With r2SCAN, we obtain for Pt2IrCr (P4mm) a states at the Fermi level of 0.76 per eV per atom.

Calculations on Au2BaGeSe2S2 (C2) with r²SCAN+rVV10 yield a field gradient Vzz (Ba) of -7.09 ×10²¹ V/m², a field gradient's asymmetry (Ba) of 0.74, a quadrupole coupling size (Ba) of 40.4 MHz, a highest NQR line (Ba) of 22.0 MHz and a field gradient Vzz (Ge) of -1.18 ×10²¹ V/m².

Calculations on HfIn4O8 (C2/m) with MACE-MPA-0 (machine-learned potential) yield a volume of 15.2 Å³ per atom.

With r²SCAN+rVV10, we obtain for In2MnSe3S (P1) an elastic constant (C24) of 2.3 GPa, an elastic constant (C25) of 0.0 GPa, an elastic constant (C26) of -1.8 GPa, an elastic constant (C34) of 2.4 GPa, an elastic constant (C35) of 2.4 GPa and an elastic constant (C36) of -0.9 GPa.

With r²SCAN with HSE06 band edges, we obtain for a Mg atom occupying a Ga lattice site in CuAu-ordered GaInP2 (in the growth that favours it most) a formation energy with Fermi level in mid gap of 0.20 eV.

With r2SCAN, we obtain for Zn2Au5Sr2 (P4/mmm) a width of hyperbolic range of 0.00 eV and a mean interband ε2 from 800 to 2500 nm of 36.

Calculations on perchloroethane (Pnma) with r²SCAN+rVV10 yield a volume of 21.7 Å³ per atom. Measurements on it find a volume of 22.53 Å³/atom (150 K, diffraction).

With r²SCAN+rVV10, we obtain for NaRb3Cs4H8 (R-3m) an energy above hull of 42 meV/atom, a cohesive energy of 1.84 eV/atom and a density of 3.15 g/cm³.

Calculations on BiIn2La8 (C2/m) with r2SCAN yield a states at Fermi level with spin-orbit coupling of 1.09 per eV per atom.

With r2SCAN, we obtain for InY4N2S (P-6m2) an absorption of a small sphere in water (400 to 700 nm) of 26 μm²/μm³ and an absorption of a small sphere in water (700 to 1350 nm) of 8.7 μm²/μm³.

With r2SCAN, we obtain for GaAg3Ca4 (P4/mmm) a states at the Fermi level per eV per atom of its element (Ca 3d) of 0.62, a states at the Fermi level per eV per atom of its element (Ag 4d) of 0.031, a states at the Fermi level per eV per atom of its element (Ga 4s) of 0.037 and a states at the Fermi level per eV per atom of its element (Ga 4p) of 0.72.

Calculations on MoAlSbO6 (P-31c) with r²SCAN shifted to the HSE06 gap yield a refractive index at 589 nm (across c) of 2.34 and a refractive index at 589 nm (along c) of 2.29.

With r2SCAN, we obtain for SnIn2ZnO6 (R3) a shear modulus of 62 GPa and a Young's modulus of 166 GPa.

With r²SCAN+rVV10 shifted to the HSE06 gap, we obtain for tin diiodide (C2/m) a calculated onset above band gap of 0.24 eV, an onset of direct absorption at 10 per μm of 2.73 eV, a direct absorption at 589 nm of 0.00 per μm and an efficiency of an ideal solar cell 0.5 μm thick by direct absorption of 12.4 %.

Calculations on I-42d ZnGeAs2(101) on P63/mmc InGaO3(11-20) with r²SCAN+rVV10 with HSE06 band edges yield a valence offset (film less substrate) of 2.72 eV and a conduction offset (film less substrate) of 0.440 eV.

Calculations on Hf3TiO8 (P-1) with r2SCAN yield a Frohlich binding (hole) of 291 meV and a Frohlich binding (electron) of 516 meV.